NaCd2InSe4 (I-42m) was studied in PET-OMAD-S+D3(BJ) (machine-learned potential), where its shear modulus (Hill average) equals 8.61 GPa, its Young's modulus (Hill average) equals 24.26 GPa, its elastic constant C11 equals 55.28 GPa, its elastic constant C12 equals 41.96 GPa, its elastic constant C13 equals 41.02 GPa and its elastic constant C33 equals 46.25 GPa. Ca2OsBiO6 (R-3) was studied in GGA-PBEsol, where its shear modulus (Hill average) equals 52.40 GPa, its Young's modulus (Hill average) equals 138.5 GPa, its elastic constant C11 equals 238.5 GPa, its elastic constant C12 equals 120.7 GPa, its elastic constant C13 equals 84.09 GPa and its elastic constant C33 equals 153.4 GPa. Within GGA-PBEsol, ZnHgCd$_{4}$Te$_{6}$ (P3m1, no. 156) is found to have a shear modulus (Hill average) of 14.95 GPa, a Young's modulus (Hill average) of 40.18 GPa, an elastic constant C11 of 63.01 GPa, an elastic constant C12 of 34.54 GPa and an elastic constant C13 of 28.37 GPa. Within PET-OMAD-S (machine-learned potential), Cu$_{2}$YAl (Fm-3m, no. 225) is found to have a shear modulus (Hill average) of 20.13 GPa, a Young's modulus (Hill average) of 56.41 GPa, an elastic constant C11 of 132.8 GPa, an elastic constant C12 of 76.54 GPa, an elastic constant C44 of 16.06 GPa and a Poisson's ratio (Hill average) of 0.401. Within PET-OMat-S (machine-learned potential), SnMnSc (Pnma, no. 62) is found to have a shear modulus (Hill average) of 30.26 GPa, a Young's modulus (Hill average) of 78.48 GPa, a Poisson's ratio (Hill average) of 0.297, a longitudinal speed of sound in a polycrystal of 4.178 km/s, a transverse speed of sound in a polycrystal of 2.246 km/s and an elastic Debye temperature of 274.3 K. Within PET-MAD-S 1.6 (machine-learned potential), ZnBeHgTe$_{3}$ (P3m1, no. 156) is found to have a shear modulus (Hill average) of 22.26 GPa, a Young's modulus (Hill average) of 57.45 GPa, an elastic constant C11 of 74.18 GPa, an elastic constant C12 of 28.90 GPa, an elastic constant C13 of 27.34 GPa and an elastic constant C33 of 98.39 GPa. Within PET-MAD-S 1.6+D3(BJ) (machine-learned potential), CaSrPBr (R3m, no. 160) is found to have a shear modulus (Hill average) of 21.30 GPa, a Young's modulus (Hill average) of 53.26 GPa, an elastic constant C11 of 69.37 GPa, an elastic constant C12 of 21.95 GPa, an elastic constant C13 of 22.36 GPa and an elastic constant C33 of 50.94 GPa. Within PET-OMat-S (machine-learned potential), Na$_{3}$KS$_{2}$ (P-4m2, no. 115) is found to have a shear modulus (Hill average) of 10.01 GPa, a Young's modulus (Hill average) of 26.41 GPa, an elastic constant C11 of 40.80 GPa, an elastic constant C12 of 18.69 GPa, an elastic constant C13 of 13.67 GPa and an elastic constant C33 of 45.73 GPa. MgFePd6 (Cmcm) was studied in PET-OMat-S (machine-learned potential), where its shear modulus (Hill average) equals 47.81 GPa, its Young's modulus (Hill average) equals 126.1 GPa, its highest zone-centre vibration of the computed cell equals 262.9 cm⁻¹, its energy relative to the I4mm order equals 8.131 meV/atom, its Poisson's ratio (Hill average) equals 0.319 and its longitudinal speed of sound in a polycrystal equals 4.264 km/s. Within MACE-MPA-0 (machine-learned potential), PdAgSn4 (P4/mmm) is found to have a shear modulus (Hill average) of 17.39 GPa, a Young's modulus (Hill average) of 47.73 GPa, an elastic constant C11 of 85.30 GPa, an elastic constant C12 of 57.55 GPa, an elastic constant C13 of 46.74 GPa and an elastic constant C33 of 89.96 GPa. Within PET-MAD-S 1.6 (machine-learned potential), Ti$_{2}$ZrScP$_{2}$ (I4mm, no. 107) is found to have a shear modulus (Hill average) of 74.79 GPa, a Young's modulus (Hill average) of 186.8 GPa, an elastic constant C11 of 189.2 GPa, an elastic constant C12 of 96.49 GPa, an elastic constant C13 of 74.32 GPa and an elastic constant C33 of 247.6 GPa. Within SevenNet-0 (machine-learned potential), Hf$_{2}$MgC (R3m, no. 160) is found to have a shear modulus (Hill average) of 33.38 GPa, a Young's modulus (Hill average) of 89.18 GPa, an elastic constant C11 of 170.0 GPa, an elastic constant C12 of 66.48 GPa, an elastic constant C13 of 55.31 GPa and an elastic constant C33 of 130.4 GPa. Ga$_{5}$InP$_{6}$ (P31m, no. 157) was studied in GFN1-xTB (tight binding), where its shear modulus (Hill average) equals 37.50 GPa, its Young's modulus (Hill average) equals 95.75 GPa, its elastic constant C11 equals 125.9 GPa, its elastic constant C12 equals 50.10 GPa, its elastic constant C13 equals 35.69 GPa and its elastic constant C33 equals 148.7 GPa. Within GGA-PBEsol, HgSe (R3m) is found to have a shear modulus (Hill average) of 14.08 GPa, a Young's modulus (Hill average) of 38.68 GPa, an elastic constant C11 of 71.91 GPa, an elastic constant C12 of 44.82 GPa, an elastic constant C13 of 36.34 GPa and an elastic constant C33 of 81.53 GPa. In the lab, HgSe (F-43m) shows a shear modulus of 14.8 GPa (isotropic average of measured elastic constants). SnTi$_{4}$SiC$_{2}$ (P-6m2, no. 187) was studied in PET-OMat-S (machine-learned potential), where its shear modulus (Hill average) equals 101.3 GPa, its Young's modulus (Hill average) equals 247.3 GPa, its elastic constant C11 equals 265.5 GPa, its elastic constant C12 equals 86.05 GPa, its elastic constant C13 equals 82.11 GPa and its elastic constant C33 equals 295.5 GPa. Ta$_{2}$SbAsO$_{10}$ (P-4, no. 81) was studied in SevenNet-0 (machine-learned potential), where its shear modulus (Hill average) equals 48.34 GPa, its Young's modulus (Hill average) equals 115.1 GPa, its highest zone-centre vibration of the computed cell equals 927.8 cm⁻¹, its energy of mixing from TaAsO5 and TaSbO5 in the P4/n structure equals 12.16 meV/atom, its Poisson's ratio (Hill average) equals 0.190 and its longitudinal speed of sound in a polycrystal equals 4.461 km/s.